Researchers measured CsEr2Cu3Se5 (Cmcm, Z = 4, diffraction) and found that its cell volume V is 1037 Å³. When V6O13 (C2/m, 38 atoms per cell, diffraction) is measured, the cell volume V is 436.8 Å³. Researchers measured TlH4C6OF (Pccn, Z = 8, 298 K, diffraction) and found that its cell volume V is 1290 Å³. Researchers measured NaFeAs (P4/nmm, 6 atoms per cell, 298 K, powder X-ray diffraction) and found that its cell volume V is 110.3 Å³.